Experimental results

| composition | volume of the conventional unit cell, measured |
|---|---|
| SrCdPt (Pnma, 12 atoms per cell, 298 K, diffraction) | 293 Å³, or 24.41 Å³ per atom |
| BaWO4 (scheelite, I41/a, Z = 4, 303 K, X-ray powder diffraction) | 400.7 Å³, or 16.70 Å³ per atom |
| BaSnO3 (cubic perovskite, Pm-3m, Z = 1) | 69.33 Å³, or 13.87 Å³ per atom |
| H3C2SN (P63/m, 42 atoms per cell, 293 K, diffraction) | 476.3 Å³, or 11.34 Å³ per atom |
| YbS2 (P4/nmm, Z = 2, diffraction) | 114.4 Å³, or 19.06 Å³ per atom |
| Ti2Rb(PO4)3 (rhombohedral, R-3c, hexagonal axes, Z = 6) | 1415 Å³, or 13.10 Å³ per atom |
| UNCl (P4/nmm, 6 atoms per cell, diffraction) | 107.8 Å³, or 17.97 Å³ per atom |
| Ba2FeMoO6 (Fm-3m, 40 atoms per cell, diffraction) | 525.4 Å³, or 13.13 Å³ per atom |
| DyVO4 (I41/a, 24 atoms per cell, powder, X-ray diffraction) | 286.4 Å³, or 11.93 Å³ per atom |
| C3H9PO3N (P21/c, 68 atoms per cell, 110 K, diffraction) | 567.5 Å³, or 8.35 Å³ per atom |
| ZnS (F-43m, Z = 4, quoted from Landolt-Börnstein) | 158.3 Å³, or 19.79 Å³ per atom |
| HoSi2Ru2 (I4/mmm, 10 atoms per cell, diffraction) | 163.7 Å³, or 16.37 Å³ per atom |